Calculated properties

Task: estimate the r2SCAN+rVV10 shifted to the HSE06 gap result for CaICl2 (P-1).
Answer: theoretical absorption onset relative to the band gap 0.02 eV, lowest photon energy with direct absorption coefficient α_dir ≥ 10 μm⁻¹ 5.29 eV, direct absorption coefficient at 589 nm 1.7 per μm and ideal solar cell efficiency η (thickness L = 0.5 μm, direct absorption) 17.0 %

Q: What does DFT-r2SCAN give for Sr3Pd3Zn8 (Immm)?
A: The E_form is -0.41 eV atom⁻¹.

Task: estimate the r2SCAN+rVV10 result for Ta₂ZrSe₆ (C2/m, No. 12).
Answer: E_form -1.11 eV atom⁻¹

Task: estimate the r2SCAN+SOC result for holes in Y₂CH₂ (P3̄m1, No. 164) (remark: The undoped crystal's own electrons and holes change the coefficient by 10 μV/K or more up to 10²⁰ per cm³ at 300 K, up to 10²⁰ at 600 K and up to 10²⁰ at 900 K, and the second set's often at heavier doping and lower temperature too. Those values, of which some even have their sign reversed, hang on the overlap, and on giving electrons and holes the same relaxation time. r2SCAN can close a real gap. HSE06 gives these bands no gap).
Answer: (PF/τ)_max (300 K) 0.55 ×10¹⁰ W/(m K² s), (PF/τ)_max (600 K) 1.5 ×10¹⁰ W/(m K² s) and (PF/τ)_max (900 K) 2.6 ×10¹⁰ W/(m K² s)

Task: estimate the DFT-r2SCAN result for AgNaK₂F₄ (P2/m, No. 10).
Answer: electron effective mass 0.62 mₑ

Task: estimate the DFT-PBEsol result for In₂NiIr₂CrTi₂ (P4̄m2, No. 115).
Answer: elastic stiffness c44 95.33 GPa, ν_VRH 0.359, longitudinal sound speed in the polycrystalline material 4.855 km s⁻¹, v_t (polycrystal) 2.276 km s⁻¹ and elastic Debye temperature θ_D 309.7 K

Q: What does DFT-HSE06 give for PdTi₂Si₂ (P4/mbm, No. 127)?
A: The theoretical bandgap energy is 0.00 eV.

Q: What does DFT-r2SCAN give for In₂CoLa₈ (C2/m, No. 12)?
A: The La 5d contribution to N(E_F) in states per eV per La atom is 0.90, the La 4f contribution to N(E_F) in states per eV per La atom is 0.11, the Co 3d contribution to N(E_F) in states per eV per Co atom is 0.50, the In 5s contribution to N(E_F) in states per eV per In atom is 0.016 and the In 5p contribution to N(E_F) in states per eV per In atom is 0.25.

Task: estimate the r2SCAN+rVV10 result for HfMn₂Se₆ (C2/m, No. 12).
Answer: phonon band center 157 cm^-1, Debye temperature from the mean lattice vibrational frequency 302 K, width of the largest phonon bandgap 0 cm^-1, zero-point energy 29.3 meV/atom and specific heat at constant volume at 298 K 0.279 J/(g K)

Task: estimate the SevenNet-l3i5 (machine-learned potential) result for I replacing S (I_S) in Na₂K₂SSe (P4mm, No. 99) (1 out of 4).
Answer: substitution energy -0.27 eV

Q: What does anisotropic Eliashberg theory in r2SCAN give for Zr2Nb4In (Cmmm)?
A: The anisotropic Eliashberg T_c (r2SCAN) is 15.6 K.

Q: What does MACE-MPA-0 (machine-learned potential) give for Ga₄Zn₂Ir₈MgLi (I4/mmm, No. 139)?
A: The elastic stiffness c44 is 101.8 GPa, the ν_VRH is 0.309, the longitudinal sound speed in the polycrystalline material is 4.729 km s⁻¹, the v_t (polycrystal) is 2.488 km s⁻¹ and the elastic Debye temperature θ_D is 344.3 K.

Task: estimate the r2SCAN+U result for PuTlO₃ (Fd3̄m, No. 227).
Answer: Pu-projected spin moment magnitude from a calculation with spin-orbit coupling 2.62 μ_B and net spin moment μ_S from a spin-orbit calculation 2.84 μB per formula unit

Q: What does HSE06+BSE give for Ti₄CdMg₃N₈ (P1, No. 1)?
A: The BSE refractive index at 589 nm is 2.751.

Q: What does DFT-r2SCAN give for Ti₄Ge₃Si (P2₁/m, No. 11) (for T = 300 K)?
A: The median free path of the heat carriers is 62 nm, the median phonon group velocity (heat-carrying modes) is 3.3 km s⁻¹ and the median phonon scattering time for heat-carrying modes is 16 ps.

Q: What does DFT-r2SCAN give for OsSrK₂O₆ (I4/m, No. 87)?
A: The energy separation between the two highest valence bands is 0.00 eV.

Task: estimate the DFT-r2SCAN result for TaNb2 (I4/mmm).
Answer: E_form 0.00 eV atom⁻¹

Q: What does DFT-r2SCAN give for Al₈C₃N₄ (R3̄m, No. 166) (for T = 600 K) (remark: metallic, and in good metals electrons carry most of the heat; the lattice part leaves out scattering by electrons, so may be too high)?
A: The lattice thermal conductivity along the a axis is 25 W/(m K), the LTC along the b-axis is 25 W/(m K) and the LTC along the c-axis is 15 W/(m K).

Q: What does DFT-r2SCAN give for InAuNiPd (Pmmm, No. 47)?
A: The electronic density of states near the Fermi level (within about 0.2 eV) is 0.256 states/eV per atom.

Q: What does SevenNet-l3i5 (machine-learned potential) give for InCr₆P (Pm3̄, No. 200)?
A: The compression modulus is 307 GPa.

As measured, CrB2 (P6/mmm) has a shear modulus of 175 GPa (single crystal, 300 K, rectangular parallelepiped resonance) and a Young's modulus of 540 GPa.
Task: estimate the DFT-r2SCAN result for AlB2-type chromium diboride.
Answer: shear modulus 198 GPa and Young modulus 460 GPa

Task: estimate the DFT-r2SCAN result for the Mössbauer signal from 121Sb nuclei in ZnZr₂Sb₃ (P4̄m2, No. 115).
Answer: average isomer shift relative to InSb 0.62 mm/s

Task: estimate the DFT-r2SCAN result for the (100) surface of CuDy₂Ge₆ (Amm2, No. 38) (outermost layer CuGe₄, subsurface Dy₂Ge₂).
Answer: work function 4.89 eV

Task: estimate the DFT-r2SCAN result for Zn₂HgK₂H₆ (P1̄, No. 2).
Answer: theoretical bandgap energy 3.13 eV

Q: What does r2SCAN+rVV10 give for ZrTeS (P6₃mc, No. 186)?
A: The V_zz at the Zr nucleus is -0.56 ×10²¹ V/m², the zirconium electric field gradient (EFG) asymmetry parameter is 0.01, the Zr NQCC (absolute value) is 2.40 MHz, the highest-frequency Zr NQR line is 0.721 MHz, the V_zz at the Te nucleus is -9.45 ×10²¹ V/m² and the tellurium electric field gradient (EFG) asymmetry parameter is 0.00.

Task: estimate the r2SCAN+SOC result for holes in InBiF₆ (R3̄, No. 148).
Answer: (PF/τ)_max (300 K) 22 ×10¹⁰ W/(m K² s), (PF/τ)_max (600 K) 37 ×10¹⁰ W/(m K² s) and (PF/τ)_max (900 K) 42 ×10¹⁰ W/(m K² s)

Q: What does DFT-r2SCAN give for Mg3In2Si3 (Immm)?
A: The E_form is 0.11 eV atom⁻¹.

Q: What does DFT-r2SCAN give for Al₂GaCuRh₂Hf₃ (Amm2, No. 38)?
A: The density of states at the Fermi level with spin-orbit coupling is 0.24 per eV per atom.

Task: estimate the DFT-HSE06 result for NiRh₄ (I4/m, No. 87).
Answer: electronic density of states near the Fermi level (within about 0.2 eV) 0.998 states/eV per atom

Task: estimate the r2SCAN+rVV10 result for CuK₂P (Cmcm, No. 63).
Answer: average on-site force constant of K 32 N/m, average on-site force constant of Cu 93 N/m and average on-site force constant of P 114 N/m

Q: What does r2SCAN+rVV10 give for NbTaCSe₂ (P3m1, No. 156)?
A: The reflectance (λ = 450 nm) is 37 %, the reflectance (λ = 550 nm) is 34 %, the reflectance (λ = 633 nm) is 42 % and the reflectance (λ = 650 nm) is 45 %.

Q: What does DFT-r2SCAN give for HfTaMo14 (Cmmm)?
A: The imaginary part of the interband dielectric function at 0.5 eV is 51, the imaginary part of the interband dielectric function at 0.75 eV is 33, the imaginary part of the interband dielectric function at 1 eV is 34, the imaginary part of the interband dielectric function at 1.25 eV is 37, the imaginary part of the interband dielectric function at 1.5 eV is 33 and the imaginary part of the interband dielectric function at 2 eV is 28.